Computed values

| Compound | Symmetry | Case | Method | Remark | Result | lab value |
|---|---|---|---|---|---|---|
| CaCoNiSi2 | I-4m2 | (116)-oriented surface | r2SCAN | - | E_surf 1.5 J/m2 | - |
| Mg3IrPd2 | P4/mmm | - | r2SCAN | - | elastic stiffness constant C11 156 GPa; elastic stiffness constant C12 113 GPa; elastic stiffness constant C13 90.1 GPa; elastic stiffness constant C33 182 GPa; elastic stiffness constant C44 70.8 GPa; elastic stiffness constant C66 79.2 GPa | - |
| Zr2Ni3Ge | P63/mmc | - | r2SCAN | - | intensity reflection coefficient at 450 nm 54 %; intensity reflection coefficient at 550 nm 58 %; intensity reflection coefficient at 633 nm 59 %; intensity reflection coefficient at 650 nm 59 % | - |
| 2H epsilon-GaSe | - | gallium vacancy (V_Ga), 2g (0, 0, 0.08) | r²SCAN+rVV10 with HSE06 band edges | further charges may be stable | ZPL position for hole capture by a center of charge -2 1.60 eV; lattice relaxation energy for hole capture by the -2 charge state 0.34 eV; average vibrational quantum for hole capture by a center of charge -2 13 meV; lower bound to the Huang-Rhys S factor for hole capture at a centre in charge state -2 26.8; classical activation barrier to radiationless hole capture at a centre of charge -2 1.19 eV; peak photon energy emitted if hole capture by the -2 charge state is radiative 1.27 eV | - |
| Na3ZnIn3Cl8 | R-3m | - | r²SCAN+SOC | - | electronic band gap at the r2SCAN+SOC level 2.56 eV | - |
| hexagonal FeGe | P6/mmm | -3% biaxial strain in the (10-10) plane | r2SCAN | - | lattice parameter c 3.987 angstrom; calculated density 7.560 g cm⁻³; average nearest-neighbour interatomic distance 2.429 angstrom; shortest center-to-vertex distance in the Ge coordination polyhedron 2.418 angstrom; longest Ge–neighbour distance in the first coordination sphere 2.506 angstrom; perpendicular strain ε⊥ along the (10-10) normal 1.676 % | unstrained FeGe (hexagonal B35 (CoSn type), P6/mmm): a = 5.002, c = 4.055 Å |
| cubic LaCoO3 | - | - | r2SCAN | - | heat of formation -2.5 eV atom⁻¹ | LaCoO3 (R-3c): formation enthalpy = -1232 kJ/mol (powder, 298.15 K, acid solution calorimetry) |
| ZB GaAs | - | complex of a substitutional copper impurity at the gallium site and antisite arsenic on the gallium sublattice (Cu_Ga–As_Ga) | r2SCAN | at or just beyond a band edge in HSE06 | charge-state transition level (-/2-) referenced to the VBM 1.13 eV | - |
| AlB4N5 | I-4 | - | SevenNet-l3i5 (machine-learned potential) | - | average volume per atom 7 A^3/atom | - |
| CdI2Cl8 | C2/c | - | r²SCAN+rVV10 | - | 4d-projected electron count per Cd site in the occupied bands 10; centre of gravity of the occupied Cd 4d states with respect to the top of the valence band -7.15 eV; 5p-projected electron count per I site in the occupied bands 4.0; 3p-projected electron count per Cl site in the occupied bands 5.4; centre of gravity of the occupied Cl 3p states with respect to the top of the valence band -1.98 eV | - |
| HgInAsSe | R3m | La on Hg's site, in the growth that favours it most | r²SCAN+rVV10 with HSE06 band edges | - | formation energy (charge +1, Fermi level at VBM) 1.25 eV; formation energy (charge 0, Fermi level at VBM) 1.45 eV | - |
| O0.6Ga0.4 glass | - | substitutional tantalum impurity at the gallium site (Ta_Ga), site-averaged value, EF = Ev, elemental references A2-type (bcc) Ta and α-Ga | r2SCAN | the same calculation in HSE06 failed its lab check; a learned potential made the glass | defect formation energy (q = +2) -6.12 eV; defect formation energy (q = 0) -0.26 eV | - |
| CaNi2O5 | Pmmn | (100) surface, 7.2 Å film | HSE06 | - | magnetic moment per atom 0.2 μ_B/atom | - |
| TiV4Ru5 | P4/mmm | - | r2SCAN | - | saturation magnetic polarisation Js 0.27 T; spin polarization at EF 70 % | - |
| CoPt4Ni | P4/mmm | - | EAM (force field) | without LO-TO splitting | highest-frequency Γ mode without LO–TO splitting 237 cm^-1 | - |
| HgCrCl3 | R-3 | - | HSE06 | - | computed smallest valence-to-conduction band separation at the same k-point 0.31 eV | - |